First-principles data

We ran r2SCAN on Hf2TiN3 in P-3m1 (on the lattice of Hf2TiC3) and found that its D(E) averaged from about 0.2 eV below to about 0.2 eV above EF is 0.368 states/eV per atom, its polarization-averaged intraband plasma energy is 6.730 eV, its unscreened plasma energy in the basal plane is 6.914 eV, its c-axis unscreened plasma energy is 6.348 eV, its directionally averaged resistivity–mean free path product is 8.430 10⁻¹⁶ Ω m² and its ρ0λ within the basal plane is 7.641 10⁻¹⁶ Ω m².

When the (11-20) surface of CdSnP2 in R3m (6.2 Å film) is calculated with PBEsol (remark: doubtful), the D(E) averaged from about 0.2 eV below to about 0.2 eV above EF is 0.206 states/eV per atom.

We ran r2SCAN on Pt3Ir in P-6m2 (on the lattice of Ru3Ir) and found that its D(E) averaged from about 0.2 eV below to about 0.2 eV above EF is 1.485 states/eV per atom, its average Fermi velocity is 3.418 10⁵ m/s, its polarization-averaged intraband plasma energy is 7.315 eV, its unscreened plasma energy in the basal plane is 7.377 eV, its c-axis unscreened plasma energy is 7.188 eV and its directionally averaged resistivity–mean free path product is 4.858 10⁻¹⁶ Ω m².

We ran RPBE on AlB2-type zirconium diboride (at 5 GPa) and found that its D(E) averaged from about 0.2 eV below to about 0.2 eV above EF is 0.099 states/eV per atom, its polarization-averaged intraband plasma energy is 4.445 eV, its unscreened plasma energy in the basal plane is 4.500 eV, its c-axis unscreened plasma energy is 4.333 eV, its directionally averaged resistivity–mean free path product is 22.66 10⁻¹⁶ Ω m² and its ρ0λ within the basal plane is 22.17 10⁻¹⁶ Ω m².

We ran PBEsol on Mo2Nb in P-3m1 and found that its D(E) averaged from about 0.2 eV below to about 0.2 eV above EF is 0.534 states/eV per atom, its average Fermi velocity is 7.576 10⁵ m/s, its Voigt–Reuss–Hill shear modulus is 103.9 GPa, its aggregate Young's modulus Y (VRH) is 273.4 GPa, its elastic stiffness constant C11 is 384.3 GPa and its elastic stiffness constant C12 is 172.1 GPa.

When HfNi2Sn in Fm-3m (on the lattice of TiNi2Sn) is calculated with LDA, the D(E) averaged from about 0.2 eV below to about 0.2 eV above EF is 0.463 states/eV per atom, the average Fermi velocity is 4.356 10⁵ m/s and the largest local spin magnetic moment μ_spin is 0.000 μ_B.

When AlB2-type titanium diboride (at 7.5 GPa) is calculated with LDA, the D(E) averaged from about 0.2 eV below to about 0.2 eV above EF is 0.119 states/eV per atom.

We ran LDA on Pt in Fm-3m and found that its D(E) averaged from about 0.2 eV below to about 0.2 eV above EF is 1.741 states/eV per atom, its average Fermi velocity is 4.392 10⁵ m/s, its Voigt–Reuss–Hill shear modulus is 72.18 GPa, its aggregate Young's modulus Y (VRH) is 200.9 GPa, its elastic stiffness constant C11 is 371.8 GPa and its elastic stiffness constant C12 is 276.8 GPa. As measured, Pt (Fm-3m) has a shear modulus of 64 GPa (approximate, depends on sample preparation), a Young's modulus of 168 GPa (isotropic), a C11 of 347 GPa (cubic, single crystal, 298 K) and a C12 of 251 GPa (cubic, single crystal, 298 K).

When δ-hafnium mononitride is calculated with PBEsol, the D(E) averaged from about 0.2 eV below to about 0.2 eV above EF is 0.301 states/eV per atom, the average Fermi velocity is 11.04 10⁵ m/s, the polarization-averaged intraband plasma energy is 9.306 eV and the directionally averaged resistivity–mean free path product is 6.515 10⁻¹⁶ Ω m². In the lab, HfN (Fm-3m) shows a plasma energy of 8.01 eV (film, 295 K, Drude-Lorentz fit to published optical spectra).

When Ta2ZrC3 in P-3m1 is calculated with LDA, the D(E) averaged from about 0.2 eV below to about 0.2 eV above EF is 0.289 states/eV per atom.

When NiAs-type palladium monotelluride is calculated with PBE, the D(E) averaged from about 0.2 eV below to about 0.2 eV above EF is 0.489 states/eV per atom and the average Fermi velocity is 6.018 10⁵ m/s.

When the (001) CuCoTe4 surface in P2_1/c (9.5 Å thick) is calculated with PBE, the D(E) averaged from about 0.2 eV below to about 0.2 eV above EF is 0.670 states/eV per atom.

We ran PBEsol on the (110) MoWN surface in Imma (5.9 Å thick) and found that its D(E) averaged from about 0.2 eV below to about 0.2 eV above EF is 0.898 states/eV per atom.

When MoTi2CN2 in P3m1 (at the lattice parameters of Ti2HfCN2) is calculated with LDA, the D(E) averaged from about 0.2 eV below to about 0.2 eV above EF is 0.522 states/eV per atom.

When molybdenum (Mo) in Im-3m is calculated with revPBE, the D(E) averaged from about 0.2 eV below to about 0.2 eV above EF is 0.629 states/eV per atom, the average Fermi velocity is 7.787 10⁵ m/s, the polarization-averaged intraband plasma energy is 8.427 eV and the directionally averaged resistivity–mean free path product is 6.183 10⁻¹⁶ Ω m². Measurements on it find a plasma energy of 5.78 eV (from infrared Drude fit, optical). Measurements on Mo (Im-3m) find a product of resistivity and mean free path of 7.7 10⁻¹⁶ Ω m² (film, 295 K, by Fuchs' model, Fuchs-Sondheimer fit of resistivity against thickness).

When trinickel disulfide (Ni3S2) in R32 (+1.5% (0001) biaxial strain) is calculated with rev-vdW-DF2, the D(E) averaged from about 0.2 eV below to about 0.2 eV above EF is 0.425 states/eV per atom, the strain energy per atom is 4.914 meV/atom and the avg. in-plane stress (+ = tension) is 4.034 GPa.